DFT results

compound  symmetry  system  method  remark  result  measured
InBa$_5$  P4/mmm  +2.4% biaxial strain in the (100) plane  DFT-HSE06  -  DOS near E$_F$ (about ±0.2 eV) 1.181 states/eV per atom; strain-induced change in total energy 5.155 meV atom⁻¹; avg. in-plane stress (+ = tension) 0.584 GPa  -
C2/m BaBiO3(20-1) on P-3m1 PtS2(0001)  -  -  r2SCAN+rVV10  -  interface separation energy 0.350 J/m2; shortest distance across the interface 3.11 Å; interface dipole potential -1.61 eV  -
NiSO$_4$·H$_2$O  C2/c  -  PBE0  -  a 6.744 Å; unit-cell edge length b 7.749 Å; lattice parameter c 7.451 Å; lattice parameter β 116.21 deg  a = 6.829, b = 7.605, c = 7.463 Å (monoclinic kieserite type (alpha), single crystal, 293 K, C2/c setting, single-crystal XRD, on the paper's own axes)
ordered AlSiTe$_{0.25}$S$_{0.75}$  Pm  -  rVV10  -  average volume per atom 23.6 Å³ per atom  -
Sn$_2$PdMg$_2$  I4$_1$/amd  (001) surface plane, 9.8 Å film  DFT-HSE06  doubtful  DOS near E$_F$ (about ±0.2 eV) 0.359 states/eV per atom  -
ZnRh$_3$Sr$_2$  R$\bar{3}$m  -  DFT-r2SCAN  -  average Bader volume of Sr 16.9 Å³; average Bader volume of Rh 21.7 Å³; average Bader volume of Zn 15.3 Å³  -
SnNpTlCl$_6$  P$\bar{3}$1c  -  DFT-HSE06  -  calculated bandgap energy 3.69 eV  -
VAgF$_6$  P4$_2$/mcm  -  r2SCAN + SOC  The undoped crystal's own electrons and holes change the coefficient by 10 μV/K or more up to 10¹⁹ per cm³ at 900 K, and the second set's often at heavier doping and lower temperature too. Those values hang on the gap, and on giving electrons and holes the same relaxation time. r2SCAN usually makes a gap too narrow. HSE06 gives these bands a gap of 2.40 eV; The holes are so heavy that they may hop rather than move in bands, which the calculation assumes  undoped Seebeck coefficient at 600 K in the density-of-states scattering model 978 uV/K; undoped Seebeck coefficient at 900 K in the density-of-states scattering model 648 uV/K  -
klockmannite copper(II) selenide  P6$_3$/mmc  -  r2SCAN+rVV10  -  theoretical density 6.04 g/cm^3; E$_{coh}$ per atom 3.58 eV/atom; DOS at the Fermi level 0.284 per eV per atom  density 5.99 g/cm³ (klockmannite, natural mineral), cohesive energy 603 kJ/mol (heats of formation)
cubic barium titanate  -  O 1s core-level photoemission, reference: IrO2, in space group 136  DFT-r2SCAN  -  binding energy with respect to the top of the valence band 527.48 eV; BE shift -2.52 eV; initial-state core-level shift -3.50 eV; final-state relaxation component of ΔBE 0.99 eV  -
Ag$_3$Mg$_5$  I4/mmm  -  DFT-r2SCAN  -  g(E$_F$) 0.24 per eV per atom  -
SnY$_3$Se$_2$  C2/m  -  DFT-r2SCAN  -  calculated bandgap energy 0.00 eV  -
monoclinic indium tantalate (010) deposited on polar orthorhombic zirconia(100)  -  -  r2SCAN+rVV10  -  interface separation energy 2.58 J/m2; shortest distance across the interface 2.15 Å; interface dipole potential -0.66 eV  -
AlGaN$_2$(0001)/iridium interface  -  -  r2SCAN with HSE06 band edges  this method failed its lab check  n-type SBH 2.70 eV; p-type SBH 1.48 eV  -
SnCu$_2$SeTe$_2$  Cmc2$_1$  -  PET-OMat-S (machine-learned potential)  -  average volume per atom 27.6 Å³ per atom  -
CaLi$_2$SiS$_4$  I$\bar{4}$2m  -  an optimally tuned hybrid  -  calculated bandgap energy 4.61 eV  -
Pt$_2$YCa  P4/mmm  -  DFT-HSE06  -  average volume per atom 21.4 Å³ per atom  -
Au$_2$Pt$_9$Mn  P4/mmm  -0.75% biaxial strain in the (100) plane  OFR2  -  magnetization M 0.38 μB/atom  -
CsK2PdF5  P4/mbm  -  DFT-r2SCAN  -  α$_e$ 30.4; average ħω_LO 28 meV  -
Pb4Zr3TiO12  Pm  holes  HSE06 + SOC  -  thermopower at 600 K for a doping level of 1e+18 cm⁻³ 626 uV/K; thermopower at 600 K for a doping level of 1e+19 cm⁻³ 428 uV/K; thermopower at 600 K for a doping level of 1e+20 cm⁻³ 236 uV/K; thermopower at 600 K for a doping level of 1e+21 cm⁻³ 92 uV/K  -
NbLaMg$_2$O$_6$  R3  -  DFT-HSE06  -  calculated bandgap energy 5.19 eV  -
B6P  R-3m  Si on P's site, in the growth that favours it most  r2SCAN with HSE06 band edges  further charges may be stable  defect formation energy with E$_F$ halfway between the VBM and CBM -0.24 eV  -
Ag$_2$CdC$_2$O$_6$  R$\bar{3}$  -  DFT-HSE06  -  calculated bandgap energy 3.07 eV  -
NiLa$_2$Sb  Amm2  on the lattice of Sc2NiSb  DFT-r2SCAN  -  calculated bandgap energy 0.00 eV  -